{"formula": "BNH5Br", "sg": "Cmc21, no. 36", "xc": "LDA", "V/N [Å³ per atom]": 9.4}
{"formula": "tetragonal Mn2B", "sg": "I4/mcm", "xc": "vdW-DF3-opt2", "V/N [Å³ per atom]": 8.7, "expt.": "volume 9.29 Å³/atom (diffraction)"}
{"formula": "V5Se2S2", "sg": "C2/m", "xc": "PET-OMat-S (machine-learned potential)", "V/N [Å³ per atom]": 15.1}
{"formula": "BaZn3Ga4", "sg": "P4/mmm, no. 123", "xc": "r2SCAN", "V/N [Å³ per atom]": 20.2}